{"formula": "rock-salt NaCl", "case": "P = 6 GPa", "experimental value": "NaCl (Fm-3m) at ambient pressure: volume = 21.99 Å³/atom (293 K, diffraction)", "xc": "SCAN", "cell volume per atom [Å³/atom]": 18.5}
{"formula": "TiNbCN", "sg": "Pmm2", "xc": "DFT (PBE)", "cell volume per atom [Å³/atom]": 11.0}
{"formula": "CaRh2P2", "sg": "I4/mmm", "xc": "r2SCAN meta-GGA", "cell volume per atom [Å³/atom]": 15.6}
{"formula": "LuNiBi", "sg": "P63mc", "xc": "r2SCAN meta-GGA", "cell volume per atom [Å³/atom]": 20.9}
{"formula": "hexagonal YPdAl", "sg": "P-62m", "xc": "r2SCAN meta-GGA", "cell volume per atom [Å³/atom]": 19.9}
{"formula": "Pd2Ge", "sg": "P63/mmc", "xc": "MACE-MPA-0 (machine-learned potential)", "cell volume per atom [Å³/atom]": 15.4}
{"formula": "fluorite calcium difluoride", "experimental value": "volume = 13.59 Å³/atom (diffraction)", "xc": "SCAN", "cell volume per atom [Å³/atom]": 13.3}
{"formula": "MoIBr2", "sg": "Cmcm", "xc": "HSE06 hybrid DFT", "cell volume per atom [Å³/atom]": 39.5}
{"formula": "NaLi4H5", "sg": "R-3m", "xc": "r2SCAN meta-GGA", "cell volume per atom [Å³/atom]": 9.2}
{"formula": "CaPb2GeS4", "sg": "R-3m", "xc": "r2SCAN meta-GGA", "cell volume per atom [Å³/atom]": 24.1}
{"formula": "ZrGeAs", "sg": "P4/nmm", "xc": "r2SCAN meta-GGA", "cell volume per atom [Å³/atom]": 18.9}
{"formula": "TiNbCP", "sg": "P4/mmm", "xc": "AM05", "cell volume per atom [Å³/atom]": 12.9}
{"formula": "Th3O2N2F2", "sg": "P-3m1", "xc": "vdW-DF3-opt2", "cell volume per atom [Å³/atom]": 15.6}
{"formula": "CaZrF6", "sg": "P21/m", "xc": "r2SCAN meta-GGA", "cell volume per atom [Å³/atom]": 12.0}
{"formula": "LiAlSi", "sg": "F-43m", "case": "at 5 GPa", "experimental value": "LiAlSi (F-43m) at ambient pressure: volume = 17.38 Å³/atom (diffraction)", "xc": "rSCAN", "cell volume per atom [Å³/atom]": 16.2}
{"formula": "LuCoGa5", "sg": "P4/mmm", "case": "-2% uniaxial strain along [001]", "xc": "r2SCAN meta-GGA", "cell volume per atom [Å³/atom]": 16.2}